DFT results

Within PET-MAD-S 1.6 (machine-learned potential), tetragonal RhCuAl4 [P4/mcc] is found to have an atomic volume of 15.4 A^3/atom.
cubic Zn4Se3S [P-43m] was studied in r2SCAN, where its phonon free energy at 50 K equals 31 meV atom⁻¹, its phonon free energy at 100 K equals 26 meV atom⁻¹, its phonon free energy at 200 K equals 7 meV atom⁻¹, its phonon free energy at 298 K equals -24 meV atom⁻¹, its phonon free energy at 600 K equals -161 meV atom⁻¹ and its phonon free energy at 1000 K equals -401 meV atom⁻¹.
Within r2SCAN, Ni2P on top of AlGaN2(10-10) is found to have an interfacial energy per unit area (γ_int) of 1.52 J m-2.
ZrRh3In2 [Cmmm] was studied in r2SCAN, where its DOS at the Fermi level equals 0.50 per eV per atom.
tetragonal CaNiGeSi2 [I4mm] was studied in PET-OMat-S (machine-learned potential), where its lowest Γ-point phonon frequency excluding acoustic modes (imaginary reported as negative) equals 115.5 cm^-1.
Within r²SCAN+rVV10, Tm(0001)/β-W(111) is found to have a work of interfacial separation of 4.31 J m-2, a minimum distance across the interface d_min of 2.92 Å and a work function of the film minus that of the substrate of -1.09 eV.
Within HSE06, Sc on Hf's site in cubic Hf3N4 [I-43d] is found to have an acceptor ionization energy (1-/0) of 0.00 eV and a charge-state transition level (1-/0) under the CBM of 1.95 eV.
InAlSe3S2 [Cc] was studied in r2SCAN, where its heat of formation equals -0.62 eV per atom.
Within r2SCAN, BeZn4SeTe4 [Imm2] is found to have a calculated minimum direct band gap of 1.896 eV.
Within r2SCAN, the monoclinic Ba2SrMoO6 (31-1) surface [C2/m] (O-terminated, with O and O beneath) is found to have a change in distance of the outermost O atoms from the slab midplane on relaxation of -0.41 Å.
Within r2SCAN, Ag8Au4Bi [Pmm2] is found to have an ω_p of 6.00 eV, an rms band velocity at the Fermi level of 9.95 ×10⁵ m/s, a ρλ of 14.2 ×10⁻¹⁶ Ω m², a lowest Drude plasma frequency of 4.60 eV, a maximum plasma frequency of 7.06 eV and a ρ × λ (best axis) of 9.93 ×10⁻¹⁶ Ω m².
rhombohedral Ca4Zr3TaN8 [R-3m] was studied in r2SCAN, where its lightness in the CIE L*a*b* color space equals 55, its a* (CIELAB colour) equals -3, its yellowness (b*) equals -13 and its CIE 1976 a,b chroma equals 13.
Within PET-MAD-S 1.6 (machine-learned potential), Ba3V2O8 [R-3m] is found to have an atomic volume of 15.8 A^3/atom. In the lab, it shows a volume of 15.88 Å³/atom (diffraction).
monoclinic LiCaAlN2 [P2_1/c] was studied in r2SCAN, where its distance to the convex hull equals 0.0 meV atom⁻¹, its atomisation energy per atom equals 4.59 eV per atom and its ρ_calc equals 2.98 g/cm3.
Within r2SCAN, tetragonal TiNbMo [I4mm] is found to have a modulus of the niobium nuclear quadrupole coupling e²Qq/h of 8.06 MHz, a highest pure quadrupole resonance frequency of niobium of 1.34 MHz, an EFG V_zz (Mo) of 1.05 ×10²¹ V/m², an electric field gradient asymmetry η at the molybdenum nucleus of 0.00, a modulus of the molybdenum nuclear quadrupole coupling e²Qq/h of 0.560 MHz and a highest pure quadrupole resonance frequency of molybdenum of 0.168 MHz.
A vacant O site in triclinic CaMgP2O7 (calcium magnesium pyrophosphate) [P-1] (Wyckoff position 2i (0.37, 0.1, 0.66), at the chemical potential limit that most favours the defect) was studied in r²SCAN with HSE06 band edges (remark: further charges may be stable), where its defect formation energy at the valence band maximum (q = +2) equals -4.08 eV, its defect formation energy at the valence band maximum (q = +1) equals -1.09 eV and its defect formation energy at the valence band maximum (q = 0) equals 1.49 eV.